First-principles data

Formula & Symmetry & Functional & Result & observed \\
\hline
Rh2CrGe & I4/mmm & r2SCAN meta-GGA & energy above hull 0.0 meV/atom; cohesive energy 5.01 eV/atom; states at Fermi level 0.37 per eV per atom; unenhanced Sommerfeld coefficient 3.48 mJ/(mol K²); density 10.08 g/cm³ & - \\
Ba6Y3Cu9O20 & Pmmm & r2SCAN meta-GGA & energy above hull 5 meV/atom; cohesive energy 5.15 eV/atom; states at Fermi level 0.27 per eV per atom; unenhanced Sommerfeld coefficient 24.3 mJ/(mol K²); density 6.33 g/cm³ & - \\
In$_2$GaBi$_2$ & Ibam & r2SCAN+rVV10 & energy above hull 121 meV/atom; cohesive energy 2.59 eV/atom; states at Fermi level 0.47 per eV per atom; unenhanced Sommerfeld coefficient 5.50 mJ/(mol K²); density 9.04 g/cm³; formation energy with spin-orbit coupling 0.086 eV/atom & - \\
YCoGe & Pnma & PBEsol+DMFT at 600 K with a fixed double counting & magnetic ions' share of the states at the poorer edge of the gap by DMFT, taken as 0 if there is no gap or a wide band sets it 0.00 %; electronic heat capacity coefficient by DMFT 6.9 mJ/(mol K²) & Sommerfeld coefficient = 6.6 mJ/(mol K²) (below 10 K, from the specific heat, on a single crystal) \\
V$_2$MoAu & P4/nmm & r2SCAN meta-GGA & energy above hull 44 meV/atom; cohesive energy 4.70 eV/atom; states at Fermi level 0.68 per eV per atom; unenhanced Sommerfeld coefficient 6.40 mJ/(mol K²); density 10.98 g/cm³; formation energy with spin-orbit coupling -0.107 eV/atom & - \\
Ca$_4$SbAs$_2$ & I-42d & r2SCAN+rVV10 & energy above hull 57 meV/atom; cohesive energy 3.81 eV/atom; states at Fermi level 0.70 per eV per atom; unenhanced Sommerfeld coefficient 11.62 mJ/(mol K²); density 3.84 g/cm³; formation energy with spin-orbit coupling -1.273 eV/atom & - \\
Ta$_6$RuRh & I4/mmm & r2SCAN meta-GGA & energy above hull 43 meV/atom; cohesive energy 7.73 eV/atom; states at Fermi level 0.54 per eV per atom; unenhanced Sommerfeld coefficient 10.16 mJ/(mol K²); density 15.9 g/cm³; formation energy with spin-orbit coupling -0.303 eV/atom & - \\
Ta6V3Co3C2 & Imm2 & r2SCAN meta-GGA & energy above hull 10 meV/atom; cohesive energy 6.91 eV/atom; states at Fermi level 0.63 per eV per atom; unenhanced Sommerfeld coefficient 20.9 mJ/(mol K²); density 12.64 g/cm³; formation energy with spin-orbit coupling -0.403 eV/atom & - \\
Na$_2$Sb$_4$O$_7$ & C2/c & r2SCAN meta-GGA & isochoric heat capacity (50 K) 66 J/(mol K); isochoric heat capacity (100 K) 136 J/(mol K); isochoric heat capacity (200 K) 221 J/(mol K); isochoric heat capacity (298 K) 264 J/(mol K); isochoric heat capacity (600 K) 306 J/(mol K); isochoric heat capacity (1000 K) 317 J/(mol K) & - \\
CsRe(H$_3$PO$_4$)(HPO$_4$)$_2$ & P-1 & r2SCAN meta-GGA & isochoric heat capacity (50 K) 75 J/(mol K); isochoric heat capacity (100 K) 139 J/(mol K); isochoric heat capacity (200 K) 233 J/(mol K); isochoric heat capacity (298 K) 304 J/(mol K); isochoric heat capacity (600 K) 422 J/(mol K); isochoric heat capacity (1000 K) 482 J/(mol K) & - \\
Pt$_7$InSn$_2$Bi$_2$ & I4/mmm & r2SCAN meta-GGA & energy above hull 91 meV/atom; cohesive energy 4.79 eV/atom; states at Fermi level 0.49 per eV per atom; unenhanced Sommerfeld coefficient 13.8 mJ/(mol K²); density 13.92 g/cm³; formation energy with spin-orbit coupling -0.291 eV/atom & - \\
La6SiSe3S2 & C2/m & r2SCAN+rVV10 & energy above hull 18 meV/atom; cohesive energy 5.82 eV/atom; states at Fermi level 0.41 per eV per atom; unenhanced Sommerfeld coefficient 11.5 mJ/(mol K²); density 5.83 g/cm³ & - \\